La2MgTiO6 [P21/c] | r²SCAN | volume: 12.2 Å³ per atom [measured: volume 12.10 Å³/atom (diffraction)]
platinum | GGA-PBE | volume: 15.6 Å³ per atom [measured: volume 15.08 Å³/atom (diffraction)]
BaAu2 [P6/mmm], +1% biaxial strain in the (10-10) plane | GGA-PBEsol | volume: 27.4 Å³ per atom [measured: unstrained BaAu2 (P6/mmm): volume 27.44 Å³/atom (diffraction)]
LuPdIn [#189] | r²SCAN | volume: 20.7 Å³ per atom
CaYGeH [#187] | LDA | volume: 20.8 Å³ per atom
Cu2MoRu [#123] | PET-MAD-S 1.6 (machine-learned potential) | volume: 13.2 Å³ per atom
B3 zinc(II) oxide | GGA-PBEsol | volume: 11.8 Å³ per atom [measured: ZnO (P63mc): volume 11.90 Å³/atom (293 K, diffraction)]
As3P [#160] | GGA-PBEsol | volume: 19.6 Å³ per atom
TlLaO2 [Fd-3m] | r²SCAN | volume: 19.0 Å³ per atom
MnTiF7 [#74] | r²SCAN+U | volume: 14.4 Å³ per atom
Cs3YF6 [#225] | HSE | volume: 25.0 Å³ per atom [measured: Cs3YF6 (I4/mmm): volume 23.21 Å³/atom (diffraction)]
Mn2Be17 [P-6m2] | r²SCAN | volume: 8.4 Å³ per atom